Calculated properties

compound; space group; case; experiment; functional; remark; result
orthorhombic ordered Ge₀.₅Si₀.₅O₂; Fdd2, No. 43; -; -; r2SCAN meta-GGA; -; calculated bandgap 5.16 eV
BaCuSi2P3; P21/m; Cu vacancy, in the growth that favours it most; -; r2SCAN with HSE06 band edges; -; E_form (EF at midgap) 0.44 eV
rhombohedral Co₄Ga₃Sn(011̄5) surface; R3̄m, No. 166; -; -; r2SCAN meta-GGA; -; E_surf 1.36 J/m^2
Y3Pd4Zn2; C2/m; -; -; r2SCAN meta-GGA; -; "Zn-site Vzz 4.60 ×10²¹ V/m²; EFG asymmetry parameter η at the Zn site 0.66; size of the Zn NMR quadrupolar coupling CQ 13.6 MHz; maximum zinc nuclear quadrupole resonance (NQR) frequency 3.80 MHz"
amorphous Al70Sr30 oxide; -; -; -; r2SCAN meta-GGA; a learned potential made the glass; static relative permittivity εr 9.659
tetragonal Zr₅Co₂Pd; I4/mcm, No. 140; -; -; r2SCAN meta-GGA; -; density of electronic states at εF 0.77 per eV per atom
triclinic Li₂FeIn(P₂O₇)₂; P1, No. 1; -; -; r2SCAN+U; -; "me* (DOS) 37 m0; NC (300 K) 5.6e+21 cm⁻³; energy difference from the first conduction band to the next with the same spin 0.00 eV; hole effective mass mp* 25 m0; hole density-of-states effective mass 14 m0; NV (300 K) 1.4e+21 cm⁻³"
Li16Nb2ON8; R-3; -; -; r2SCAN shifted to the HSE06 gap; -; "photon energy at which the direct absorption coefficient reaches 1 μm⁻¹ 4.61 eV; calculated E_onset − Eg 0.09 eV; photon energy at which the direct absorption coefficient reaches 10 μm⁻¹ 4.76 eV; α_dir(589 nm) 0.00 per μm; η_max of an ideal 0.5 μm thick solar cell (direct transitions only) 0.0 %"
monoclinic cobalt diphosphide (CoP₂); P2₁/c, No. 14; -; band gap 0.34 eV (powder, temperature dependence of resistivity); r2SCAN+rVV10; -; calculated bandgap 0.57 eV
monoclinic Bi₂In₄S₉; P2₁/m, No. 11; In(3d) photoemission peak, reference: indium, in space group 139; -; r2SCAN meta-GGA; -; "core-level binding energy referenced to the VBM 443.58 eV; binding energy shift ΔEB -0.32 eV; initial-state BE shift -1.18 eV; screening contribution to the core-level shift 0.86 eV"
rhombohedral PbMgO₃; R3c, No. 161; -; -; r2SCAN meta-GGA; -; bulk modulus B 135 GPa
monoclinic C₁₂H₁₆Cu₃N₁₆O₂; C2/m, No. 12; -; -; r2SCAN+rVV10; -; "E_hull 281 meV atom⁻¹; cohesive energy 4.59 eV per atom; calculated density 2.18 g/cm³"